Calculated properties

We ran r²SCAN on O 1s core-level photoemission in ferroelectric TaLiO3 in R3c, no. 161 (reference: IrO2, in space group 136) and found that its binding energy with respect to the top of the valence band is 527.67 eV, its core-level binding energy shift is -2.33 eV, its core-level shift excluding final-state screening is -3.89 eV and its screening correction to the initial-state core-level shift is 1.56 eV.

We ran r²SCAN+rVV10 on BiIn2Mg2 in P-1, no. 2 and found that its average Mg Bader charge is 1.37 e, its average In Bader charge is -0.69 e and its average Bi Bader charge is -1.35 e.

We ran r²SCAN on Pr4NS3Cl3 in P6_3mc, no. 186 and found that its elastic modulus c11 is 92.5 GPa, its elastic modulus c12 is 51.9 GPa, its elastic modulus c13 is 36.9 GPa, its elastic modulus c33 is 121 GPa and its elastic modulus c44 is 17.6 GPa.

We ran r²SCAN+rVV10 on C7H13N3O5 in P2_1, no. 4 and found that its electron effective mass is 15.00 m_0.

When the (100) surface plane of ε-Sn2Au (Au-terminated, with Sn beneath) is calculated with r²SCAN, the Au surface-atom displacement along the outward normal, referenced to the slab center is -1.46 angstrom.

We ran r²SCAN on GaAlGeSiAs2 in P3m1 and found that its density ρ is 4.30 g cm⁻³, its formation energy ΔEcp relative to the most competing phases is 48 meV per atom and its cohesive energy Ec is 3.77 eV/atom.

We ran r²SCAN on ZnHf2Sb3 in P-4m2, no. 115 and found that its mean interband ε″ (800–2500 nm) is 26.

We ran HSE06 + SOC on CrP2 in C2/m and found that its thermoelectric power of the undoped crystal along its least conducting principal axis at 300 K is -1 uV/K, its thermoelectric power of the undoped crystal along its least conducting principal axis at 600 K is -4 uV/K and its thermoelectric power of the undoped crystal along its least conducting principal axis at 900 K is -8 uV/K.

When SrCdZn in P4/nmm is calculated with HSE06, the formation energy per atom is -0.22 eV/atom.

We ran r²SCAN+rVV10 on GaLa2As in Cmcm, no. 63 and found that its unscreened Drude plasma energy is 2.15 eV, its smallest principal value of unscreened ħω_p is 0.68 eV, its lowest plasmon energy is 12.70 eV, its total solar absorptance of an opaque surface is 59 %, its light transmittance τv of a 10 nm layer is 33 % and its energy width ΔE of the hyperbolic window is 0.00 eV.

When Ir4Ca3Si4 in I-43m, no. 217 is calculated with r²SCAN, the electronic DOS at the Fermi energy is 0.46 per eV per atom.

When VTiO4 in Cm, no. 8 is calculated with r²SCAN+U, the elastic modulus c46 is -6.4 GPa.

When MnNi4Pt in Cmmm is calculated with r²SCAN, the absorptive part of the interband relative permittivity at 3 eV is 15 and the absorptive part of the interband relative permittivity at 5 eV is 5.6.

We ran r²SCAN+rVV10 with HSE06 band edges on vanadium on the Cd site in BeCd3Se4 in P-43m, no. 215 and found that its FWHM at 300 K of the luminescence from hole capture by a centre of charge 0 is 0.37 eV.

We ran r²SCAN on InLuO3 in P6_3cm, no. 185 (evaluated at temperature T = 600 K) and found that its third-order force as a percentage of the second-order force for classical thermal displacements is 23, its percentage contribution of four-phonon processes to the scattering of heat-carrying phonons is 8 and its percentage of κ_lat carried by phonon coherences is 13.

We ran r²SCAN on crystalline Ta3Lu on amorphous HfO2 with 4.5 O/nm² between them (remark: a learned potential made the glass) and found that its vacuum work function of the separated metal slab is 3.842 eV and its unrelaxed work of separation is 3.722 J/m2.

We ran r²SCAN on a neutral Ho monovacancy (VHo) in InHo2 in P6_3/mmc, no. 194 (2a site (0, 0, 0), Ho-rich conditions) and found that its defect formation enthalpy ΔHf is 1.22 eV.

When Hf5Sc in P-62m, no. 189 is calculated with r²SCAN, the main component Vzz of the EFG tensor at Sc is 2.37 ×10²¹ V/m², the EFG asymmetry parameter η at the Sc site is 0.00, the modulus of the scandium nuclear quadrupole coupling e²Qq/h is 12.6 MHz and the highest NQR transition frequency for Sc is 2.70 MHz.

When Sr2Ni4InGe3 in P-4m2 is calculated with r²SCAN, the absorptive part of the interband relative permittivity at 0.5 eV is 72, the absorptive part of the interband relative permittivity at 0.75 eV is 49, the absorptive part of the interband relative permittivity at 1 eV is 30, the absorptive part of the interband relative permittivity at 1.25 eV is 22, the absorptive part of the interband relative permittivity at 1.5 eV is 16 and the absorptive part of the interband relative permittivity at 2 eV is 11.

When BaWO4 (scheelite, I41/a) is measured, the pressure slope of the gap is 8.9 meV/GPa (direct gap) and the bulk modulus is 52 GPa (300 K, powder x-ray diffraction under pressure). When BaWO4 in P21/c is calculated with r²SCAN, the first-order pressure coefficient of the electronic gap is -44.6 meV/GPa, the calculated change in band gap per unit volumetric strain is 2.55 eV and the bulk modulus (K) is 57.2 GPa.

We ran r²SCAN on AlInBaF6 in P3m1, no. 156 and found that its upper limit of the phonon spectrum is 648 cm^-1, its frequency of the highest longitudinal optical (LO) mode at the Γ point is 648 cm^-1, its first moment of the normalized phonon density of states is 253 cm^-1, its θD (from mean phonon frequency) is 486 K, its widest phononic band gap is 110 cm^-1 and its ZPE is 47.1 meV per atom.

We ran r²SCAN+rVV10 on the (001) surface plane of In2CuPS2 in I-4m2, no. 119 and found that its surface ionization energy is 5.26 eV.

We ran r²SCAN on TiTaNiPd in P4mm and found that its electronic DOS at the Fermi energy is 0.49 per eV per atom.

When GaIn3TeSeS2 in Pm, no. 6 (SL with (m, n) = (3, 3)) is calculated with r²SCAN (remark: doubtful: it includes the strain energy of another functional's geometry), the formation energy per atom is -0.57 eV/atom.